{"compound": "NiPd3Se8", "space_group": "C2/m", "method": "r²SCAN+rVV10", "remark": "metallic, and in good metals electrons carry most of the heat", "ratio of bulk modulus to shear modulus": 2.28, "vl [km s⁻¹]": 3.72, "shear sound velocity [km s⁻¹]": 1.96, "mean acoustic wave velocity [km s⁻¹]": 2.19, "Debye temp. [K]": 242, "minimum lattice thermal conductivity [W/(m·K)]": 0.59}
{"compound": "ZnNb₃N", "space_group": "Cmcm", "method": "r2SCAN", "remark": "metallic, and in good metals electrons carry most of the heat", "ratio of bulk modulus to shear modulus": 2.15, "vl [km s⁻¹]": 6.47, "shear sound velocity [km s⁻¹]": 3.47, "mean acoustic wave velocity [km s⁻¹]": 3.87, "Debye temp. [K]": 473, "minimum lattice thermal conductivity [W/(m·K)]": 1.3}
{"compound": "Al₃Co₈Fe₄Si", "space_group": "R-3m", "method": "r2SCAN", "remark": "metallic, and in good metals electrons carry most of the heat", "ratio of bulk modulus to shear modulus": 1.73, "vl [km s⁻¹]": 7.11, "shear sound velocity [km s⁻¹]": 4.06, "mean acoustic wave velocity [km s⁻¹]": 4.51, "Debye temp. [K]": 599, "minimum lattice thermal conductivity [W/(m·K)]": 1.7}
{"compound": "LaSi", "space_group": "Cmcm", "measured": "LaSi (Pnma): Debye temperature = 317 K (ceramic, calorimetric, heat capacity)", "method": "r2SCAN", "remark": "metallic, and in good metals electrons carry most of the heat", "ratio of bulk modulus to shear modulus": 1.47, "vl [km s⁻¹]": 4.84, "shear sound velocity [km s⁻¹]": 2.89, "mean acoustic wave velocity [km s⁻¹]": 3.20, "Debye temp. [K]": 322, "minimum lattice thermal conductivity [W/(m·K)]": 0.68}
{"compound": "PrCrTeO6", "space_group": "P-31c", "method": "r²SCAN+U", "ratio of bulk modulus to shear modulus": 2.25, "vl [km s⁻¹]": 6.45, "shear sound velocity [km s⁻¹]": 3.41, "mean acoustic wave velocity [km s⁻¹]": 3.81, "Debye temp. [K]": 479, "minimum lattice thermal conductivity [W/(m·K)]": 1.3}
{"compound": "Pt₄Mo₅", "space_group": "I4/mmm", "method": "r2SCAN", "remark": "metallic, and in good metals electrons carry most of the heat", "ratio of bulk modulus to shear modulus": 2.51, "vl [km s⁻¹]": 5.30, "shear sound velocity [km s⁻¹]": 2.70, "mean acoustic wave velocity [km s⁻¹]": 3.03, "Debye temp. [K]": 363, "minimum lattice thermal conductivity [W/(m·K)]": 0.97}
{"compound": "Fe₂Pr₂O₃Se₂", "space_group": "I4/mmm", "method": "r2SCAN", "ratio of bulk modulus to shear modulus": 1.91, "vl [km s⁻¹]": 4.83, "shear sound velocity [km s⁻¹]": 2.68, "mean acoustic wave velocity [km s⁻¹]": 2.99, "Debye temp. [K]": 345, "minimum lattice thermal conductivity [W/(m·K)]": 0.86}
{"compound": "InIr₂Zr₂", "space_group": "P4/mbm", "method": "r2SCAN", "remark": "metallic, and in good metals electrons carry most of the heat", "ratio of bulk modulus to shear modulus": 2.78, "vl [km s⁻¹]": 4.57, "shear sound velocity [km s⁻¹]": 2.25, "mean acoustic wave velocity [km s⁻¹]": 2.53, "Debye temp. [K]": 282, "minimum lattice thermal conductivity [W/(m·K)]": 0.71}
{"compound": "BaYAgTe2Se", "space_group": "C2/m", "method": "r²SCAN+rVV10", "ratio of bulk modulus to shear modulus": 1.77, "vl [km s⁻¹]": 3.48, "shear sound velocity [km s⁻¹]": 1.97, "mean acoustic wave velocity [km s⁻¹]": 2.19, "Debye temp. [K]": 209, "minimum lattice thermal conductivity [W/(m·K)]": 0.42}
{"compound": "Ga₄Pt₃RuY₂", "space_group": "P-4m2", "method": "r2SCAN", "remark": "metallic, and in good metals electrons carry most of the heat", "ratio of bulk modulus to shear modulus": 4.32, "vl [km s⁻¹]": 4.21, "shear sound velocity [km s⁻¹]": 1.77, "mean acoustic wave velocity [km s⁻¹]": 2.00, "Debye temp. [K]": 226, "minimum lattice thermal conductivity [W/(m·K)]": 0.62}
{"compound": "GaYBa₂Te₅", "space_group": "Cmc2₁", "method": "r²SCAN+rVV10", "ratio of bulk modulus to shear modulus": 1.91, "vl [km s⁻¹]": 3.15, "shear sound velocity [km s⁻¹]": 1.75, "mean acoustic wave velocity [km s⁻¹]": 1.95, "Debye temp. [K]": 177, "minimum lattice thermal conductivity [W/(m·K)]": 0.34}
{"compound": "C12H10Cl2N2O6", "space_group": "P-1", "method": "r²SCAN+rVV10", "ratio of bulk modulus to shear modulus": 2.37, "vl [km s⁻¹]": 4.37, "shear sound velocity [km s⁻¹]": 2.27, "mean acoustic wave velocity [km s⁻¹]": 2.54, "Debye temp. [K]": 356, "minimum lattice thermal conductivity [W/(m·K)]": 1.1}
{"compound": "Ti2TaIr", "space_group": "Ama2", "method": "r2SCAN", "remark": "metallic, and in good metals electrons carry most of the heat", "ratio of bulk modulus to shear modulus": 2.67, "vl [km s⁻¹]": 5.03, "shear sound velocity [km s⁻¹]": 2.52, "mean acoustic wave velocity [km s⁻¹]": 2.82, "Debye temp. [K]": 334, "minimum lattice thermal conductivity [W/(m·K)]": 0.88}
{"compound": "MnGdB₄", "space_group": "Pbam", "method": "r2SCAN", "remark": "metallic, and in good metals electrons carry most of the heat", "ratio of bulk modulus to shear modulus": 1.01, "vl [km s⁻¹]": 7.85, "shear sound velocity [km s⁻¹]": 5.13, "mean acoustic wave velocity [km s⁻¹]": 5.62, "Debye temp. [K]": 780, "minimum lattice thermal conductivity [W/(m·K)]": 2.2}
{"compound": "SnGeSe₃", "space_group": "P-31m", "method": "r²SCAN+rVV10", "remark": "metallic, and in good metals electrons carry most of the heat", "ratio of bulk modulus to shear modulus": 2.13, "vl [km s⁻¹]": 3.04, "shear sound velocity [km s⁻¹]": 1.63, "mean acoustic wave velocity [km s⁻¹]": 1.82, "Debye temp. [K]": 183, "minimum lattice thermal conductivity [W/(m·K)]": 0.40}
{"compound": "Ag₂Gd", "space_group": "I4/mmm", "method": "r2SCAN", "remark": "metallic, and in good metals electrons carry most of the heat", "ratio of bulk modulus to shear modulus": 2.77, "vl [km s⁻¹]": 3.51, "shear sound velocity [km s⁻¹]": 1.73, "mean acoustic wave velocity [km s⁻¹]": 1.94, "Debye temp. [K]": 207, "minimum lattice thermal conductivity [W/(m·K)]": 0.50}
{"compound": "Ru₃MoNb₄", "space_group": "Pmmm", "method": "r2SCAN", "remark": "metallic, and in good metals electrons carry most of the heat", "ratio of bulk modulus to shear modulus": 3.11, "vl [km s⁻¹]": 5.88, "shear sound velocity [km s⁻¹]": 2.79, "mean acoustic wave velocity [km s⁻¹]": 3.14, "Debye temp. [K]": 371, "minimum lattice thermal conductivity [W/(m·K)]": 1.0}
{"compound": "Mg6Ir2Pd", "space_group": "P-3m1", "method": "r2SCAN", "remark": "metallic, and in good metals electrons carry most of the heat", "ratio of bulk modulus to shear modulus": 2.05, "vl [km s⁻¹]": 4.64, "shear sound velocity [km s⁻¹]": 2.53, "mean acoustic wave velocity [km s⁻¹]": 2.82, "Debye temp. [K]": 329, "minimum lattice thermal conductivity [W/(m·K)]": 0.83}
{"compound": "trirutile MoCr₂O₆", "method": "r²SCAN+U", "ratio of bulk modulus to shear modulus": 2.07, "vl [km s⁻¹]": 8.39, "shear sound velocity [km s⁻¹]": 4.55, "mean acoustic wave velocity [km s⁻¹]": 5.07, "Debye temp. [K]": 693, "minimum lattice thermal conductivity [W/(m·K)]": 2.1}
{"compound": "RhAl₂La₃O₉", "space_group": "P-3m1", "method": "r2SCAN", "ratio of bulk modulus to shear modulus": 1.99, "vl [km s⁻¹]": 7.01, "shear sound velocity [km s⁻¹]": 3.85, "mean acoustic wave velocity [km s⁻¹]": 4.29, "Debye temp. [K]": 569, "minimum lattice thermal conductivity [W/(m·K)]": 1.6}
{"compound": "Co₁₀FeMn₄Si₅", "space_group": "R-3m", "method": "r2SCAN", "remark": "metallic, and in good metals electrons carry most of the heat", "ratio of bulk modulus to shear modulus": 1.85, "vl [km s⁻¹]": 7.29, "shear sound velocity [km s⁻¹]": 4.09, "mean acoustic wave velocity [km s⁻¹]": 4.55, "Debye temp. [K]": 611, "minimum lattice thermal conductivity [W/(m·K)]": 1.8}
{"compound": "Ga₆InCa₂", "space_group": "P-3m1", "method": "r2SCAN", "remark": "metallic, and in good metals electrons carry most of the heat", "ratio of bulk modulus to shear modulus": 2.51, "vl [km s⁻¹]": 3.98, "shear sound velocity [km s⁻¹]": 2.03, "mean acoustic wave velocity [km s⁻¹]": 2.28, "Debye temp. [K]": 247, "minimum lattice thermal conductivity [W/(m·K)]": 0.59}
{"compound": "CrPSeS₃", "space_group": "C2/m", "method": "r²SCAN+rVV10", "ratio of bulk modulus to shear modulus": 1.54, "vl [km s⁻¹]": 4.13, "shear sound velocity [km s⁻¹]": 2.44, "mean acoustic wave velocity [km s⁻¹]": 2.70, "Debye temp. [K]": 290, "minimum lattice thermal conductivity [W/(m·K)]": 0.65}
{"compound": "InAu₃Ca₄", "space_group": "Pmmm", "method": "r2SCAN", "remark": "metallic, and in good metals electrons carry most of the heat", "ratio of bulk modulus to shear modulus": 2.15, "vl [km s⁻¹]": 3.35, "shear sound velocity [km s⁻¹]": 1.79, "mean acoustic wave velocity [km s⁻¹]": 2.00, "Debye temp. [K]": 205, "minimum lattice thermal conductivity [W/(m·K)]": 0.46}
{"compound": "Bi₂Ti₄P", "space_group": "I4/mcm", "method": "r2SCAN", "remark": "metallic, and in good metals electrons carry most of the heat", "ratio of bulk modulus to shear modulus": 1.69, "vl [km s⁻¹]": 4.51, "shear sound velocity [km s⁻¹]": 2.60, "mean acoustic wave velocity [km s⁻¹]": 2.88, "Debye temp. [K]": 321, "minimum lattice thermal conductivity [W/(m·K)]": 0.76}
{"compound": "A15 Ti3Hg", "space_group": "Pm-3n", "method": "r2SCAN", "remark": "metallic, and in good metals electrons carry most of the heat", "ratio of bulk modulus to shear modulus": 1.59, "vl [km s⁻¹]": 5.22, "shear sound velocity [km s⁻¹]": 3.05, "mean acoustic wave velocity [km s⁻¹]": 3.39, "Debye temp. [K]": 390, "minimum lattice thermal conductivity [W/(m·K)]": 0.94}
{"compound": "La3FeInS7", "space_group": "P63", "method": "r2SCAN", "ratio of bulk modulus to shear modulus": 2.21, "vl [km s⁻¹]": 4.33, "shear sound velocity [km s⁻¹]": 2.30, "mean acoustic wave velocity [km s⁻¹]": 2.57, "Debye temp. [K]": 266, "minimum lattice thermal conductivity [W/(m·K)]": 0.60}
{"compound": "C₁₄H₇NaO₈", "space_group": "P-1", "method": "r²SCAN+rVV10", "ratio of bulk modulus to shear modulus": 2.16, "vl [km s⁻¹]": 4.40, "shear sound velocity [km s⁻¹]": 2.35, "mean acoustic wave velocity [km s⁻¹]": 2.63, "Debye temp. [K]": 370, "minimum lattice thermal conductivity [W/(m·K)]": 1.1}
{"compound": "NiRh3Pt4", "space_group": "I4/mmm", "method": "r2SCAN", "remark": "metallic, and in good metals electrons carry most of the heat", "ratio of bulk modulus to shear modulus": 2.33, "vl [km s⁻¹]": 4.85, "shear sound velocity [km s⁻¹]": 2.53, "mean acoustic wave velocity [km s⁻¹]": 2.83, "Debye temp. [K]": 348, "minimum lattice thermal conductivity [W/(m·K)]": 0.94}
{"compound": "Zn₂Sr₃Si₄", "space_group": "C2/m", "method": "r2SCAN", "remark": "metallic, and in good metals electrons carry most of the heat", "ratio of bulk modulus to shear modulus": 1.24, "vl [km s⁻¹]": 5.55, "shear sound velocity [km s⁻¹]": 3.46, "mean acoustic wave velocity [km s⁻¹]": 3.81, "Debye temp. [K]": 397, "minimum lattice thermal conductivity [W/(m·K)]": 0.85}
{"compound": "As₅Te₇I", "space_group": "Cm", "method": "r²SCAN+rVV10", "ratio of bulk modulus to shear modulus": 1.38, "vl [km s⁻¹]": 2.73, "shear sound velocity [km s⁻¹]": 1.66, "mean acoustic wave velocity [km s⁻¹]": 1.83, "Debye temp. [K]": 175, "minimum lattice thermal conductivity [W/(m·K)]": 0.35}
{"compound": "Ir₃PuB₂", "space_group": "P6/mmm", "method": "r2SCAN", "remark": "metallic, and in good metals electrons carry most of the heat", "ratio of bulk modulus to shear modulus": 1.80, "vl [km s⁻¹]": 5.13, "shear sound velocity [km s⁻¹]": 2.90, "mean acoustic wave velocity [km s⁻¹]": 3.22, "Debye temp. [K]": 403, "minimum lattice thermal conductivity [W/(m·K)]": 1.1}